Se replacing C (Se(C)) in antifluorite dimagnesium carbide (on 1 of 16 sublattice sites) was studied in r2SCAN+rVV10 (remark: doubtful: the moment doesn't fit the electron count, so bands are partly filled on this k-mesh), where its calculated max. energy gap near EF equals 0.740 eV and its calculated energy gap between occupied and unoccupied states equals 0.000 eV.
Within hybrid DFT (HSE06), Ge substituting for Ga (site 1 of 4) in Ga4Al3P3As4 [R3m] (25% Ge) is found to have a calculated max. energy gap near EF of 0.227 eV and a calculated energy gap between occupied and unoccupied states of 0.000 eV.
Ga₄PAs₂Sb [Pm, monoclinic] was studied in DFT (r2SCAN), where its calculated max. energy gap near EF equals 0.287 eV and its calculated energy gap between occupied and unoccupied states equals 0.287 eV.
Sb replacing Hg (Sb(Hg)) (next to 4 Te) in CdHg₂STe₂ [Imm2, orthorhombic] (on 1 of 10 sublattice sites) was studied in optB88-vdW, where its calculated max. energy gap near EF equals 0.435 eV and its calculated energy gap between occupied and unoccupied states equals 0.000 eV.
As measured, undoped ZnGeAs2 (chalcopyrite, I-42d) has a band gap of 1.15 eV (at Γ). Ni substituting for Zn in chalcopyrite ZnGeAs2 [I-42d] (1 in 8) was studied in hybrid DFT (HSE06), where its calculated max. energy gap near EF equals 0.465 eV and its calculated energy gap between occupied and unoccupied states equals 0.000 eV.
A neutral Ag vacancy (V(Ag)) in Rb₂AgCoCl₆ [Fm-3m, cubic] (calculated in a cell of 40 atoms) was studied in hybrid DFT (HSE06), where its calculated max. energy gap near EF equals 0.506 eV.
Within hybrid DFT (HSE06), SrGa2B2O7 [Cmcm] is found to have a calculated max. energy gap near EF of 5.973 eV and a calculated energy gap between occupied and unoccupied states of 5.973 eV.
B₆P₅As [Cm, monoclinic] was studied in AM05, where its calculated max. energy gap near EF equals 1.058 eV and its calculated energy gap between occupied and unoccupied states equals 1.058 eV.
Within r2SCANh, Fe replacing vanadium (Fe(V)) (10-fold site) in SrV₃O₇ [Pmmn, orthorhombic] (8.33% Fe doping) is found to have a calculated max. energy gap near EF of 1.305 eV, a calculated energy gap between occupied and unoccupied states of 1.305 eV, a total spin magnetic moment of the cell of 15 Bohr magnetons and a highest spin magnetic moment among all atomic sites of 3.973 Bohr magnetons.
A neutral O vacancy (next to 2 Ge and 1 Hf) in Hf2TiGeO8 [P2/m] (24-atom cell) was studied in DD-RSH-CAM, where its calculated max. energy gap near EF equals 2.205 eV and its calculated energy gap between occupied and unoccupied states equals 2.141 eV.
Within PBEsol+D3(BJ), a neutral Si vacancy (V(Si)) in a sheet of silicon ditelluride (SiTe₂) (calculated in a cell of 24 atoms) is found to have a calculated max. energy gap near EF of 1.161 eV and a calculated energy gap between occupied and unoccupied states of 1.161 eV.
Experimentally, undoped Mg2PN3 (Cmc21) has a band gap of 5.0 eV (powder, diffuse reflectance). Within DFT (r2SCAN), B replacing P (B(P)) in wurtzite-derived Mg₂PN₃ (on 1 of 6 sublattice sites) is found to have a calculated max. energy gap near EF of 3.518 eV and a calculated energy gap between occupied and unoccupied states of 0.000 eV.
Experimentally, Cd0.25Zn0.75Se (alloy, F-43m) has a band gap of 2.46 eV (film, 15 K, photoluminescence). A neutral Zn vacancy (V(Zn)) (site 1 of 2) in ordered Cd₀.₂₅Zn₀.₇₅Se [Pmm2, orthorhombic] (calculated in a cell of 32 atoms) was studied in hybrid DFT (HSE06) (remark: doubtful: a hybrid seldom loses a moment, so this one has probably kept a false state from its start), where its calculated max. energy gap near EF equals 2.003 eV, its calculated energy gap between occupied and unoccupied states equals 0.000 eV, its total spin magnetic moment of the cell equals 0.000 Bohr magnetons and its highest spin magnetic moment among all atomic sites equals 0.000 Bohr magnetons.
Within hybrid DFT (HSE06), Co replacing Mn (Co(Mn)) in Li₂MnBr₅ [Cm, monoclinic] (on 1 of 4 sublattice sites) is found to have a calculated max. energy gap near EF of 1.312 eV, a calculated energy gap between occupied and unoccupied states of 1.312 eV, a total spin magnetic moment of the cell of 2 Bohr magnetons and a highest spin magnetic moment among all atomic sites of 4.015 Bohr magnetons.
Y substituting for Gd in GdVO4 [I41/amd] (1 in 6) was studied in hybrid DFT (HSE06), where its calculated max. energy gap near EF equals 4.556 eV, its calculated energy gap between occupied and unoccupied states equals 4.556 eV, its total spin magnetic moment of the cell equals 35 Bohr magnetons and its highest spin magnetic moment among all atomic sites equals 6.948 Bohr magnetons.
A neutral P antisite on the S site (P(S)) in a sheet of YZnPS (calculated in a cell of 32 atoms) was studied in HISS (remark: doubtful), where its calculated max. energy gap near EF equals 1.111 eV.